Simulation summary

1. InGaN2 [I-42d]: HSE06 hybrid DFT calculated bandgap energy 1.50 eV; vs measured: In0.5Ga0.5N (alloy, wurtzite, P63mc): band gap 1.75 eV (film, 295 K, optical absorption)
2. YNiSb [F-43m, no. 216], -1.5% uniaxial strain along [001]: HSEsol calculated bandgap energy 0.38 eV